Calculated properties

## V2CSi (Pmn21)
DFT-PBEsol results
formation energy: -0.41 eV atom⁻¹

## KCuCrCl6 (C2)
r2SCAN+U+rVV10 results
formation energy: -1.36 eV atom⁻¹

## β-Y5Mg24
DFT (r2SCAN) results
formation energy: -0.06 eV atom⁻¹
experiment: formation enthalpy = -176.9 kJ/mol (calorimetry)

## Cu2Al2SeS3 (Pm)
optPBE-vdW results
formation energy: -0.78 eV atom⁻¹

## La2Pd2SnP (P-6m2)
DFT (r2SCAN) results
formation energy: -1.15 eV atom⁻¹

## Co2SbP (Pmmn)
DFT (r2SCAN) results
formation energy: -0.24 eV atom⁻¹

## BaSr2PbCl8 (Pmmm)
r2SCAN+rVV10 results
formation energy: -2.57 eV atom⁻¹

## Ti4GaN2 (Cmcm)
r2SCAN+SOC results
remark: doubtful: it includes the strain energy of another functional's geometry
formation energy: -1.38 eV atom⁻¹

## cristobalite-like germanium(IV) selenide (I-42d)
r2SCAN+rVV10 results
formation energy: -0.30 eV atom⁻¹
experiment: GeSe2 (phase not stated): formation enthalpy = -0.32198 eV/atom (298.15 K)

## Ta4Co25 (I-43m)
DFT (r2SCAN) results
formation energy: -0.05 eV atom⁻¹

## Sc5BS4 (I4/m)
DFT (r2SCAN) results
formation energy: -1.87 eV atom⁻¹

## Magnéli phase W10O29
DFT (r2SCAN) results
formation energy: -2.31 eV atom⁻¹
experiment: formation enthalpy = -16200 kJ/mol for W20O58 (monoclinic)

## NbCdI4 (C2/m)
r2SCAN+D3(BJ) results
formation energy: -0.66 eV atom⁻¹

## Li2Cu2HfTe4 (C2/m)
r2SCAN+rVV10 results
formation energy: -0.69 eV atom⁻¹

## RbY(TeO3)2 (Pnma)
RPBE results
formation energy: -1.76 eV atom⁻¹

## Lu0.75Bi0.25VO4 (I41/a), random solid solution
DFT (r2SCAN) results
formation energy: -2.94 eV atom⁻¹

## SiWO5 (Amm2)
DFT (r2SCAN) results
formation energy: -2.21 eV atom⁻¹

## MnPd4Au (C2/m)
DFT (r2SCAN) results
formation energy: -0.28 eV atom⁻¹

## KNa3Nb4O12 (Im-3m)
DFT (r2SCAN) results
formation energy: -2.78 eV atom⁻¹

## Cs2AgBiBr6 (Fm-3m)
vdW-DF2 results
formation energy: -1.22 eV atom⁻¹

## HfPt2S2Se4 (P3m1)
r2SCAN+D3(BJ) results
formation energy: -0.87 eV atom⁻¹

## CaMg5Pd2 (Immm)
DFT (r2SCAN) results
formation energy: -0.41 eV atom⁻¹

## Re2AgB3 (P-3m1)
r2SCAN+rVV10 results
formation energy: -0.16 eV atom⁻¹

## MgCd3Zn2Se6 (P3m1)
DFT (LDA) results
remark: doubtful: it includes the strain energy of another functional's geometry
formation energy: -0.66 eV atom⁻¹